Computed values

1. CsMo(SO4)2 (P-3): r2SCAN+U mean atomic spin moment of molybdenum including its induced spin density 3 Bohr magnetons
2. CsAgMnCl4 (P21/m): r2SCAN+U+rVV10 E(VB) − E(VB−1) in the spin channel of the valence-band maximum 0.18 eV
3. YZrIrO6 (Cc): r²SCAN cell volume per atom 12.0 Å³ per atom
4. ordered Mg0.125Zn0.875Se (F-43m), native Se interstitial (Se_i): r2SCAN with HSE06 band edges zero-phonon line energy E_ZPL for capture of an electron by the defect with charge +1 2.14 eV, d_FC (electron capture, initial charge state +1) 0.24 eV, mean energy of the phonons coupled to electron capture by a center of charge +1 28 meV, lower limit of the Huang-Rhys parameter for electron capture at q = +1 8.6, classical barrier height E_b for radiationless electron capture at defect charge +1 3.80 eV, photoluminescence peak energy for radiative recombination of a conduction-band electron with the defect in charge state +1 1.90 eV
5. RbAgGeF6 (P312): r2SCAN+SOC magnitude of the valence-band spin splitting 1 meV, spin-splitting energy ΔE (CB) 0.00 meV
6. Sr2LaIrO6 (P21/c): r²SCAN plasma frequency 0.80 eV, rms Fermi velocity ⟨v_F²⟩^(1/2) 1.22 ×10⁵ m/s, ρ_0 × λ 106 ×10⁻¹⁶ Ω m², minimum plasma energy ħω_p 0.70 eV, maximum plasma frequency 0.86 eV, electrical resistivity times electron mean free path (ρ·λ) for transport along the best axis 89.8 ×10⁻¹⁶ Ω m²
7. ordered Sn0.2Si0.8 (Imm2), Pb-for-Sn substitution (PbSn), 1/10 substitution: OFR2 calculated HOMO-LUMO gap 0.132 eV
8. Ca2RuCoSn4 (Amm2): PBEsol incompressibility 77 GPa
9. La2MnTaN5 (Cmc21): r²SCAN average Bader volume per La atom 18.1 Å³, average Bader volume per Mn atom 8.4 Å³, average Bader volume per Ta atom 10.6 Å³, average Bader volume per N atom 13.7 Å³
10. TaWB (P4/mbm): PET-OMat-S (machine-learned potential) E_form -0.45 eV/atom
11. Mg4ZnO5 (C2/m), Li on Zn's site: r2SCAN with HSE06 band edges (remark: further charges may be stable) emission bandwidth at 300 K for electron capture by a center of charge 0 0.71 eV
12. CaMgGe2O6 (C2/c): r²SCAN strongest infrared line wavenumber 755 cm⁻¹, intensity of the strongest IR band 981 km/mol, total infrared intensity 5968 km/mol, highest LO frequency of the IR-active modes 912 cm⁻¹
13. Sr3TaAl2O9 (P-3m1), Hf-for-Sr substitution (HfSr) (site 2 of 2), 1/9 substitution: PBEsol density of states within about 0.4 eV of the Fermi energy 0.300 states/eV per atom
14. CsIO4 (Pnma): r²SCAN per-axis rms displacement of Cs atoms from equilibrium at 298 K 0.178 Å, per-axis rms displacement of I atoms from equilibrium at 298 K 0.159 Å, per-axis rms displacement of O atoms from equilibrium at 298 K 0.230 Å
15. Pt7Cu (Fm-3m), Ni substituting for Pt (next to 12 Pt), 1 in 28: PBEsol density of states within about 0.4 eV of the Fermi energy 1.177 states/eV per atom
16. rock-salt titanium monoboride (Fm-3m), treated as non-magnetic: r²SCAN ρ_calc 4.20 g/cm³, cohesion energy 5.81 eV/atom, N(E_F) 0.565 per eV per atom [lab value: TiB (Pnma): density 4.565 g/cm³ (X-ray density), cohesive energy 279 kcal/mol (298 K)]
17. P63mc AlN(10-10) on Fm-3m ScN(100): r2SCAN+rVV10 with HSE06 band edges valence-band edge of AlN above that of ScN -1.65 eV, conduction-band edge of AlN above that of ScN 3.07 eV
18. Mn5Ga2Si (I4/mmm): PBEsol 300 K current-weighted mean free path of conduction electrons 8.5 nm, current spin polarization (majority spin positive) 37 %
19. Ni2Pd3 (I4/mmm): r²SCAN formation energy ΔE_cp relative to the most competing phases 22 meV atom⁻¹, N(E_F) 0.83 per eV per atom
20. Cu3AgIn (Cm), at 10 GPa: PBEsol min. optical phonon freq. at Γ (imag. as negative) 111.4 cm⁻¹
21. Ti5IrZn2 (I4/mmm): r²SCAN elastic shear modulus 60.0 GPa, modulus of elasticity in tension 158 GPa, lateral contraction ratio ν 0.32, ρ_calc 7.53 g/cm³, bulk modulus (K) 143 GPa, universal anisotropy index (5G_V/G_R + K_V/K_R − 6) 0.71
22. La3CuPbS7 (P63): r2SCAN+SOC (remark: doubtful: it includes the strain energy of another functional's geometry) E_form -1.70 eV/atom
23. Ni2Pt (C2/m): r²SCAN Ni 3d PDOS at E_F (states/eV/Ni atom) 1.42, Pt 5d PDOS at E_F (states/eV/Pt atom) 0.52
24. CrHCl4 (C2/c): r2SCAN+U+rVV10 energy above the convex hull 60 meV atom⁻¹, ρ_calc 2.33 g/cm³
25. FeRhIr3 (P-1): r²SCAN magnetic moment 0.00 Bohr magnetons per atom
26. Y2PtAl3 (R-3m): r²SCAN L* (CIELAB colour) 80, CIELAB a* (+ red, − green) 0.00, yellowness (b*) 8, metric chroma C*_ab 8
27. Cr4Al2SiC (P-6m2): PBEsol+DMFT largest long-lived d-shell local moment in the paramagnetic state 1.240 Bohr magnetons, largest unscreened (instantaneous) d-shell local moment 2.354 Bohr magnetons, mass enhancement m*/m 2.001
28. Sc2Fe9Ga8 (R-3m): r²SCAN largest spin magnetic moment in an atom-centered sphere 2.44 Bohr magnetons
29. MnPd6Zn5 (Cmmm): r²SCAN incompressibility 157 GPa
30. rock-salt magnesium sulfide (Fm-3m): BEEF-vdW incompressibility 74 GPa [lab value: bulk modulus 78.9 GPa (powder, high-pressure equation of state)]
31. MgPtO3 (R3c): r²SCAN electron–LO-phonon coupling constant α_e 0.669, polaronic binding energy of a conduction electron 50 meV, m*_pol (electron) 1.9 m0, hole Fröhlich parameter α_h 0.717, hole polaron binding energy 53 meV
32. Tl2BaI4 (Cmmm): r2SCAN+rVV10 energy above the convex hull 65 meV atom⁻¹, cohesion energy 3.07 eV/atom, ρ_calc 5.27 g/cm³, DFT+SOC formation energy -1.193 eV/atom